First-principles data

At the HSE06+SOC level, AlAs0.4375P0.5625/AlAs0.5625P0.4375 on AlAs0.5625P0.4375(001) shows a barrier height for electrons going from AlAs0.4375P0.5625 to AlAs0.5625P0.4375 of 0.073 eV, a barrier height for holes going from AlAs0.4375P0.5625 to AlAs0.5625P0.4375 of -0.057 eV, a calculated Eg(AlAs0.4375P0.5625) of 2.022 eV and a calculated Eg(AlAs0.5625P0.4375) of 2.038 eV. According to DFT-r2SCAN, BaCuSF (P4/nmm) has a vibrational free energy F_vib at T = 50 K of 29 meV/atom, a vibrational free energy F_vib at T = 100 K of 24 meV/atom, a vibrational free energy F_vib at T = 200 K of 2 meV/atom, a vibrational free energy F_vib at T = 298 K of -30 meV/atom, a vibrational free energy F_vib at T = 600 K of -173 meV/atom and a vibrational free energy F_vib at T = 1000 K of -422 meV/atom. According to DFT-r2SCAN, Ti2Se3 (R-3c) has a Curie point Tc of 680 K, a T_MFA of 854 K, a TCW of 854 K and a total magnon bandwidth W_mag of 633 meV. According to r2SCAN+rVV10, K2LiScBr6 (Fm-3m) has a K 3p electron count per atom (filled states) of 6.0, a K 3p-band center vs. VBM (occupied states) of -12.52 eV, a Sc 3d electron count per atom (filled states) of 1.6, a Br 4p electron count per atom (filled states) of 5.6 and a Br 4p-band center vs. VBM (occupied states) of -1.54 eV. According to DFT-r2SCAN, Ca_Al–Li_Al in AlN has a transition level ε(0/2−) measured from the VBM of 0.95 eV and a transition level ε(2−/3−) measured from the VBM of 2.16 eV. According to MACE-MPA-0 (machine-learned potential), ScZn3AlO6 (R3m) has an enthalpy of formation of -2.4 eV/atom. At the r2SCAN+D3 level, Fe4O5 (Cmcm) shows a bulk elastic modulus of 208 GPa. Experimentally, it has a bulk modulus of 190 GPa (single-crystal and powder X-ray diffraction in neon). According to DFT-r2SCAN, ZrV5P3 (P2_1/m) has an enthalpy of formation of -1.0 eV/atom. According to DFT-r2SCAN, V6PtGe (Pm-3) has a principal EFG component Vzz at the V site of 2.46 ×10²¹ V/m², an asymmetry parameter η of the V EFG tensor of 0.56, a V quadrupolar coupling constant CQ (absolute value) of 3.09 MHz, a maximum vanadium nuclear quadrupole resonance (NQR) frequency of 0.640 MHz, a principal EFG component Vzz at the Ge site of 0.50 ×10²¹ V/m² and an asymmetry parameter η of the Ge EFG tensor of 0.00. According to r2SCAN+rVV10, Al (110) grown on BaNiF6 (11-20) has a shortest film–substrate distance of 1.69 angstrom and an interface dipole of -2.84 eV. According to r2SCAN with HSE06 band edges, Ba vacancy in BaAl4S7 (Pmn21) (in the growth that favours it most) (remark: further charges may be stable) has a formation energy at the VBM for charge state +2 of 0.69 eV, a formation energy at the VBM for charge state 0 of 2.50 eV, a formation energy at the VBM for charge state -1 of 2.91 eV and a formation energy at the VBM for charge state -2 of 4.20 eV. According to DFT-r2SCAN, M'-type GdTaO4 (-2% biaxial strain in the (001) plane) has a frequency of the lowest Γ-point optical mode (negative values denote imaginary frequencies) of 110.2 cm⁻¹. According to r2SCAN+rVV10, CsCdRuBr6 (C2) has a c-axis hole effective mass of 5.3 m0, a hole mass along the b-axis of 22 m0 and a mh* (⊥ bc plane) of 43 m0. At the r2SCAN+rVV10 with HSE06 band edges level, Mg on Ag's site in Ag2MgSiTe4 (I-42m) shows a transition level ε(+/0) measured from the VBM of 1.40 eV and a transition level ε(+/0) measured down from the CBM of 0.03 eV. According to DFT-r2SCAN, ZnFe2S4 (Pmn2_1) has a bulk elastic modulus of 36 GPa. According to DFT-r2SCAN, MnAl2Ge (Cmcm) has a net spin moment of 0.0 μ_B/atom. At the MACE-MPA-0 (machine-learned potential) level, Sr2Ni2SiGe5 (Amm2) shows a shear modulus (VRH average) of 38.67 GPa, a VRH Young's modulus of 98.99 GPa, a polycrystalline Poisson's ratio ν (Hill average) of 0.280, a polycrystalline longitudinal elastic wave velocity vl of 4.634 km/s, a transverse acoustic velocity vT in polycrystalline form of 2.562 km/s and a θD from the mean sound velocity of 316.9 K. According to r2SCAN+SOC, YbCd2Sb2 (P-3m1) (remark: The undoped crystal's own electrons and holes change the coefficient by 10 μV/K or more up to 10²¹ per cm³ at 300 K, up to 10²¹ at 600 K and up to 10²¹ at 900 K, and the second set's often at heavier doping and lower temperature too. Those values, of which some even have their sign reversed, hang on the overlap, and on giving electrons and holes the same relaxation time. r2SCAN can close a real gap) has an intrinsic charge-carrier density (ni, 300 K) of 4.6e+20 per cm³, an intrinsic charge-carrier density (ni, 600 K) of 8.1e+20 per cm³ and an intrinsic charge-carrier density (ni, 900 K) of 1.2e+21 per cm³. According to DFT-r2SCAN, LaMg9Zn2 (I4_1/amd) has a color coordinate L* of 89, a color coordinate a* of -1, a b* value of 4 and a C*ab of 4. According to r2SCAN+SOC, hole carriers in InSbTe3 (P2_1/m) (remark: The undoped crystal's own electrons and holes change the coefficient by 10 μV/K or more up to 10²⁰ per cm³ at 300 K, up to 10²¹ at 600 K and up to 10²¹ at 900 K, and the second set's often at heavier doping and lower temperature too. Those values, of which some even have their sign reversed, hang on the overlap, and on giving electrons and holes the same relaxation time. r2SCAN can close a real gap. HSE06 gives these bands no gap) has a Seebeck coefficient at 600 K and a carrier concentration of 1e+18 cm⁻³ of -29 μV K⁻¹, a Seebeck coefficient at 600 K and a carrier concentration of 1e+19 cm⁻³ of -25 μV K⁻¹, a Seebeck coefficient at 600 K and a carrier concentration of 1e+20 cm⁻³ of 11 μV K⁻¹ and a Seebeck coefficient at 600 K and a carrier concentration of 1e+21 cm⁻³ of 64 μV K⁻¹. At the DFT-HSE06 level, TiVC (P4/nmm) shows a V/N of 11 Å³ per atom. At the DFT-HSE06 level, TlY(AsO4)2 (I-4m2) shows a calculated band gap of 3.3 eV. According to DFT-r2SCAN, Y3SiTe2 (Immm) has a median phonon energy weighted by contribution to the resistivity at 77 K of 12 meV. According to DFT-r2SCAN, Sc6CoNi5 (Cmmm) has an enthalpy of formation of -0.4 eV/atom. At the DFT-r2SCAN level, Ca2Rh3IrSn4 (P-4m2) shows a real dielectric function ε1(633 nm) of -7.2 and an imaginary part of the dielectric constant at a wavelength of 633 nm of 12. According to DFT-r2SCAN, BaHfN2 (P4/nmm) has an enthalpy of formation of -1.6 eV/atom. According to DFT-HSE06, a (010) slab of NiS6F2 (C2/m) (outermost layer F, subsurface 2 S, from the bulk band edges) has a surface electron affinity (EA) of 4.2 eV. According to DFT-r2SCAN, Hf4C2SeS (P-6m2) has a NN Hf–C separation of 2.30 angstrom, a NN Hf–S separation of 2.67 angstrom and a NN Hf–Se separation of 2.76 angstrom. According to DFT-PBEsol, K2Fe2AlGaH12 (C2) has an enthalpy of formation of -0.2 eV/atom. According to r2SCAN with HSE06 band edges, Ag_i in AgNb3O8 (Ibam) (in equilibrium with the phases into which the crystal would decompose) (remark: further charges may be stable) has a formation energy at the VBM for charge state +3 of -0.21 eV, a formation energy at the VBM for charge state +2 of 0.58 eV and a formation energy at the VBM for charge state +1 of 0.26 eV. At the r2SCAN+rVV10 with HSE06 band edges level, Co_As in As2Se2S (C2/m) (site 4i at 0.29 0 0.87, in the growth that favours it most) (remark: further charges may be stable) shows a defect formation enthalpy with the Fermi energy at midgap of 0.30 eV. According to DFT-r2SCAN, Y2HfCu4Ge4 (Immm) has a Ge 4s electron count per atom (filled states) of 1.4, a germanium 4s band centre (filled states only, Fermi level at zero) of -9.40 eV, a Ge 4p electron count per atom (filled states) of 3.3 and a germanium 4p band centre (filled states only, Fermi level at zero) of -3.42 eV.